At the PBEsol+DMFT level, NbZrGe2As2 in #99 shows a largest lasting moment of a d shell in the paramagnet of 0.075 μB, a largest instantaneous moment of a d shell of 1.713 μB and a mass enhancement of the quasiparticles of 1.028.
According to MACE-MPA-0 (machine-learned potential), Hg3Zn3SeTe5 in P3m1 (at 1.5 GPa) has a lowest optical phonon at the zone centre (negative if imaginary) of 16.89 cm⁻¹.
At the GGA-PBEsol level, HfZn3Ga3 in R-3m shows a phonon-limited resistivity at 300 K of 20.4 μΩ cm.
At the r2SCAN meta-GGA level, CsMgInF6 in Imma shows a distance to the next valence band of 0.00 eV.
At the r²SCAN+U level, Ba3MnO5 in #140 shows a bulk over shear modulus of 2.17, a longitudinal sound speed of 4.68 km/s, a transverse sound speed of 2.50 km/s, a mean sound speed of 2.79 km/s, a Debye temperature of 321 K and a minimum lattice thermal conductivity of 0.80 W/(m K).
At the N12 level, an atomically thin sheet of NbMo2Se4Te2 in #8 (2 layers thick) shows a work function of 4.93 eV.
At the HSE06 hybrid DFT level, LiMg4Os2H13 in #194 shows an electronic permittivity of 4.14, a refractive index of 2.04, a birefringence of 0.102, a reflectance below the gap of 0.116 and an electronic polarisability of 21.4 Å³ per formula unit.
At the HSE06 hybrid DFT level, Ti_Sr (10-fold site) in Sr3V2O8 in #166 (1 in every 6 substituted) shows a calculated widest gap near the Fermi level of 2.465 eV, a calculated gap between filled and empty levels of 2.107 eV, a net spin moment of the cell of 2 μB and a largest spin moment on one atom of 1.528 μB. As measured, undoped Sr3V2O8 (R-3m) has a band gap of 3.45 eV (powder, 295 K, UV-visible diffuse reflectance).
At the HSE06 hybrid DFT level, Si_Al in Cs2LiAl3F12 in #166 shows a transition level above valence band (+1/-1) of 7.57 eV and a transition level below conduction band (+1/-1) of 2.05 eV.
According to HSE06 hybrid DFT, ZnBeS2 in I-42d has a volume of 16.9 Å³/atom.
According to r2SCAN meta-GGA, Ca3Pd2Au2Ge4 in #71 has a states at the Fermi level of 0.48 per eV per atom.
At the r²SCAN+rVV10 level, Sn5Te7 in #164 shows a unscreened plasma energy of free electrons of 2.97 eV, a least unscreened plasma energy over polarisations of 2.24 eV, a sunlight absorbed by an opaque piece of 49 %, a daylight through a 10 nm film of 21 % and a mean interband ε2 from 800 to 2500 nm of 17.